Computed values

With PBEsol, we obtain for cubic MnPd$_{3}$ [Pm-3m] (on the lattice of MnNi3) an electronic DOS in a window of about ±0.2 eV centered on the Fermi energy of 0.958 states/eV per atom, a Fermi-surface average of v$_{F}$ of 3.339 10⁵ m/s, a spin polarization ratio near the Fermi energy of 49.13 % and a max. atomic spin moment m$_{s}$ of 3.122 μ_B. When unstrained MnPd3 (I4/mmm) is measured, the ordered moment is 4 μB (powder, for Mn, neutron diffraction).
Calculations on RbInSiO4 [P31c] with r2SCAN yield an energy above the ground-state hull of 51 meV atom⁻¹, a cohesion energy of 5.10 eV atom⁻¹ and a theoretical density of 4.03 g cm⁻³.
With r²SCAN+rVV10 with HSE06 band edges, we obtain for Si(N) in C4H6AgN3 [I-42d] (site 16e at 0.12 0.72 0.23, in equilibrium with the phases into which the crystal would decompose) an energy of defect formation with the Fermi level at the gap centre of 4.30 eV.
Calculations on Y4S [R-3m] with MACE-MPA-0 (machine-learned potential) yield a minimum optical phonon frequency ω$_{min}$ at the Γ point (imaginary modes negative) of 43.58 1/cm.
Calculations on tetragonal AlAsO$_{4}$ [I-4] (+3% biaxial strain in the (001) plane) with MS-PBEl yield an atomic volume of 17.7 Å³/atom. In experiments on unstrained AlAsO4 (P3121), the volume is 13.68 Å³/atom (diffraction).
With HSE06, we obtain for monoclinic Sr$_{2}$H$_{3}$B$_{5}$O$_{11}$ [C2] a calculated minimum vertical gap between the valence and conduction bands of 7.47 eV and a calculated SOC-corrected band gap of 7.38 eV.
Calculations on Sc2IrPt [P4/mmm] with r2SCAN yield an atomic volume of 17.1 Å³/atom.
With r2SCAN, we obtain for orthorhombic K$_{2}$Ni$_{3}$Se$_{4}$ [Fddd] an elastic constant C$_{11}$ of 62.7 GPa, an elastic constant C$_{12}$ of 39.2 GPa, an elastic constant C$_{13}$ of 12.0 GPa, an elastic constant C$_{22}$ of 60.9 GPa, an elastic constant C$_{23}$ of 9.6 GPa and an elastic constant C$_{33}$ of 27.5 GPa.